compound  symmetry  theory  result  lab value
tetragonal Zr2Co  I4/mmm, No. 139  PBEsol+DMFT  Sommerfeld constant 14.271 mJ/(mol K²)  Zr2Co (I4/mcm): Sommerfeld coefficient 27.99 mJ/(mol K²) (at a low temperature, by calorimetry)
cubic LaCu3O4  Pm-3n, No. 223  PBEsol+DMFT  Sommerfeld constant 10.744 mJ/(mol K²)  -
Ru6Ge2Si  P-62m  PBEsol+DMFT  Sommerfeld constant 35.991 mJ/(mol K²)  -
trigonal Ca2Pd4GeSi  P-3m1, No. 164  r²SCAN  energy above hull (E_hull) 94 meV atom⁻¹; cohesive energy per atom 4.36 eV/atom; Fermi-level density of states 0.50 per eV per atom; Sommerfeld constant without mass enhancement 9.36 mJ/(mol K²); mass density 6.53 g/cm^3  -